{"compound": "Cu16MnS32Sn8Zn7", "space_group": "No. 82", "method": "DFT-r2SCAN", "bulk modulus [GPa]": 77}
{"compound": "B4FeO7", "space_group": "No. 11", "system": "at T = 300 K", "method": "r²SCAN+U", "lattice thermal conductivity [W/mK]": 11, "κL (isotopically pure) [W/mK]": 11, "κL at 100 nm grain size [W/mK]": 7.7, "lattice thermal diffusivity [mm²/s]": 4.0, "CV per unit volume [MJ/(m³ K)]": 2.74, "heat-capacity-weighted mean anharmonic linewidth relative to frequency (%)": 1.1}
{"compound": "hexagonal zinc monosulfide", "method": "SG4", "frequency of the lowest Γ-point optical mode (negative values denote imaginary frequencies) [cm-1]": 65.50, "average high-frequency dielectric constant": 5.954, "orientationally averaged refractive index in the long-wavelength limit": 2.440, "birefringence Δn (ne − no)": 0.026, "measured": "ZnS (F-43m): refractive index = 2.364 (at 600 nm, minimum deviation in a prism); ZnS (sphalerite, F-43m): electronic permittivity = 5.2; ZnS (wurtzite, P63mc): size of the birefringence = 0.004 (single crystal, at 1400 nm)"}
{"compound": "La2PdGa", "space_group": "Pmma", "method": "DFT-r2SCAN", "V/N [Å3/atom]": 26.8}
{"compound": "In2S3", "space_group": "Cmc21", "method": "r²SCAN+rVV10 and r²SCAN", "maximum longitudinal piezoelectric modulus e [C m⁻²]": 0.31, "magnitude of the hydrostatic piezoelectric strain constant [pC/N]": 1.4, "max. thickness-mode k² [%]": 0.9, "largest squared electromechanical coupling factor for thickness-shear vibration [%]": 3.5, "maximum e31,f of a clamped film [C m⁻²]": 0.47, "(e31,f²/ε)_max [GPa]": 1.9}
{"compound": "OsTb3", "space_group": "No. 62", "method": "DFT-r2SCAN", "density of states at the Fermi energy [per eV per atom]": 0.64}
{"compound": "LaO9Sr2V3", "space_group": "No. 12", "method": "r²SCAN+U", "splitting between the top valence band and the next same-spin band [eV]": 0.01}
{"compound": "CMo2N3Ti2", "space_group": "No. 44", "method": "DFT-HSE06", "calculated band-gap energy [eV]": 0.00}
{"compound": "K2HfTe3O12", "space_group": "R-3m", "method": "DFT-r2SCAN", "K-site Vzz [×10²¹ V/m²]": -0.22, "ηQ(K)": 0.00, "K NQCC (absolute value) [MHz]": 0.316, "highest K NQR frequency [MHz]": 0.158, "Hf-site Vzz [×10²¹ V/m²]": -7.82, "ηQ(Hf)": 0.00}
{"compound": "LaPd2PtSi", "space_group": "No. 99", "method": "DFT-r2SCAN", "n(La 5d) per atom summed over filled states": 2.0, "centroid of the occupied La 5d PDOS (EF = 0) [eV]": -3.28, "n(La 4f) per atom summed over filled states": 0.2, "centroid of the occupied La 4f PDOS (EF = 0) [eV]": -2.57, "n(Pd 4d) per atom summed over filled states": 9.3, "centroid of the occupied Pd 4d PDOS (EF = 0) [eV]": -3.48}
{"compound": "AsFeSe", "space_group": "No. 14", "system": "(100) facet, thickness t = 10.7 Å", "method": "DFT-r2SCAN", "surface electron affinity χ [eV]": 4.80}
{"compound": "Ir3Si5", "space_group": "No. 14", "method": "DFT-r2SCAN", "electron density-of-states effective mass [m_0]": 4.3, "300 K effective density of conduction-band states NC [cm^-3]": 2.2e+20, "energy separation to the next conduction band [eV]": 0.00, "hole effective mass mp* [m_0]": 1.5, "hole density-of-states effective mass [m_0]": 3.4, "hole effective density of states (Nv) at 300 K [cm^-3]": 1.6e+20}
{"compound": "Sc2Se4Ti", "space_group": "No. 12", "method": "DFT-r2SCAN", "Ti NQCC (absolute value) [MHz]": 26.4, "highest Ti NQR frequency [MHz]": 5.63}
{"compound": "Sc6Zn4CdSi", "space_group": "Cmmm", "method": "DFT-PBEsol", "formation energy per atom [eV/atom]": -0.43}
{"compound": "nickel hexathiohypodiphosphate", "space_group": "No. 12", "system": "based on the r²SCAN-rVV10 crystal structure", "method": "mTASK", "calculated band-gap energy [eV]": 2.07, "measured": "band gap = 1.6 eV (monoclinic, approximate)"}
{"compound": "AgAl3Ca3", "space_group": "No. 12", "method": "DFT-r2SCAN", "real permittivity ε′ at 633 nm": -7.7, "imaginary relative permittivity (2nk) at 633 nm": 14}
{"compound": "Au3Bi4Sm3", "space_group": "No. 220", "method": "r²SCAN+rVV10", "second-order elastic constant C11 [GPa]": 130, "second-order elastic constant C12 [GPa]": 55.7, "second-order elastic constant C44 [GPa]": 42.9}
{"compound": "Ga3NO3", "space_group": "No. 166", "method": "DFT-r2SCAN", "ΔE_hull [meV/atom]": 49, "cohesive energy Ec [eV/atom]": 4.75, "crystallographic density Dx [g/cm³]": 6.28}
{"compound": "Fe4Pd15Te", "space_group": "No. 123", "method": "DFT-r2SCAN", "spontaneous magnetization [T]": 0.71, "spin polarization P at the Fermi energy [%]": -57}
{"compound": "Ba2ClCo2F7", "space_group": "No. 11", "method": "r²SCAN+U", "√⟨u²⟩ per Cartesian component for Ba at 298 K [Å]": 0.098, "√⟨u²⟩ per Cartesian component for Co at 298 K [Å]": 0.088, "√⟨u²⟩ per Cartesian component for Cl at 298 K [Å]": 0.112, "√⟨u²⟩ per Cartesian component for F at 298 K [Å]": 0.126}
{"compound": "Ca5Ga2As6", "space_group": "Pbam", "system": "Te on As's site, site 4h at 0.16 0.1 0.5", "method": "DFT-HSE06", "remark": "further charges may be stable", "(+/−) charge transition level above the VBM [eV]": 0.62, "(+/−) charge transition level below the CBM [eV]": 0.08}
{"compound": "Ba2ErNpS6", "space_group": "No. 14", "method": "r²SCAN+rVV10", "average net Bader charge per Ba atom [e]": 1.53, "average net Bader charge per Er atom [e]": 1.95, "average net Bader charge per Np atom [e]": 2.06, "average net Bader charge per S atom [e]": -1.18}
{"compound": "Pd5SnP", "space_group": "P4/mmm", "system": "neutral Sn vacancy, Sn-rich", "method": "DFT-r2SCAN", "formation energy before relaxation [eV]": 2.01, "change in total magnetization [μB]": 0.0}
{"compound": "Ni3Rh2", "space_group": "No. 139", "method": "DFT-r2SCAN", "interband part of Im ε(ω) at a photon energy of 0.5 eV": 80, "interband part of Im ε(ω) at a photon energy of 0.75 eV": 63, "interband part of Im ε(ω) at a photon energy of 1 eV": 51, "interband part of Im ε(ω) at a photon energy of 1.25 eV": 47, "interband part of Im ε(ω) at a photon energy of 1.5 eV": 38, "interband part of Im ε(ω) at a photon energy of 2 eV": 26}
{"compound": "CuRhSe4", "space_group": "No. 10", "system": "Zn_Cu, 1/4 substitution", "method": "DFT-r2SCAN", "substitution energy E_sub [eV]": -0.20}
{"compound": "Ca2HfN4Zr", "space_group": "No. 10", "method": "MS-PBEl", "formation energy per atom [eV/atom]": -1.49}
{"compound": "SrCaCu2P2", "space_group": "P-3m1", "method": "DFT-r2SCAN", "Pugh ratio (K/G)": 1.40, "P-wave velocity VP [km s⁻¹]": 5.76, "S-wave velocity VS [km s⁻¹]": 3.48, "mean sound velocity vm [km s⁻¹]": 3.85, "Debye characteristic temperature [K]": 426, "theoretical minimum κL [W/mK]": 0.98}
{"compound": "C22H18CuN10O14S4", "space_group": "P-1", "method": "DFT-HSE06", "size of the largest magnetic moment inside any copper atomic sphere [μB]": 0.74}
{"compound": "AuBiCa", "space_group": "No. 216", "system": "V_Ca (q = 0), calcium-rich environment", "method": "r²SCAN+rVV10", "formation energy before relaxation [eV]": 3.05}
{"compound": "Al6AsP5", "space_group": "No. 21", "system": "pressurized to 3 GPa", "method": "GFN1-xTB (tight binding)", "V/N [Å3/atom]": 20.6}
{"compound": "Fe2NNb4", "space_group": "No. 227", "system": "V_N (q = 0)", "method": "DFT-r2SCAN", "vacancy-induced Δμ_tot [μB]": 0.02}
{"compound": "Ba12O20Ra", "space_group": "No. 139", "method": "DFT-r2SCAN", "crystallographic density Dx [g/cm³]": 5.96, "E_hull (compound itself excluded from the hull) [meV/atom]": 10, "cohesive energy Ec [eV/atom]": 4.82}